When hcp metallic lithium (Li) is calculated with PBEsol, the mean linear expansion coefficient α at 300 K is 35.39 ppm/°C, the macroscopic Grüneisen parameter at 300 K is 0.767, the isobaric heat capacity at 300 K is 23.45 J/(mol K) and the entropy at 298.15 K is 26.85 J/(mol K). In the lab, Li (Im-3m) shows a Grüneisen parameter of 0.95 (295 K, from measured thermal expansion and compressibility) and a standard entropy of 28 J/(mol K) (298.2 K, heat capacity integration). In the lab, Li (bcc, Im-3m) shows a linear thermal expansion coefficient of 46 10⁻⁶/K (300 K) and a heat capacity of 23.6 J/(mol K). We ran PET-OMAD-S (machine-learned potential) on ZrSnPt6 in Fm-3m and found that its mean linear expansion coefficient α at 300 K is 9.601 ppm/°C, its macroscopic Grüneisen parameter at 300 K is 2.468, its isobaric heat capacity at 300 K is 197.68 J/(mol K) and its entropy at 298.15 K is 323.92 J/(mol K). We ran PBEsol on inverse perovskite Sc3InC and found that its mean linear expansion coefficient α at 300 K is 7.968 ppm/°C, its macroscopic Grüneisen parameter at 300 K is 1.269, its isobaric heat capacity at 300 K is 110.20 J/(mol K) and its entropy at 298.15 K is 130.70 J/(mol K). When strontium nitride bromide (Sr2NBr) in R-3m is calculated with PET-OMAD-S (machine-learned potential), the mean linear expansion coefficient α at 300 K is 17.89 ppm/°C, the macroscopic Grüneisen parameter at 300 K is 1.573, the isobaric heat capacity at 300 K is 96.08 J/(mol K) and the entropy at 298.15 K is 144.16 J/(mol K).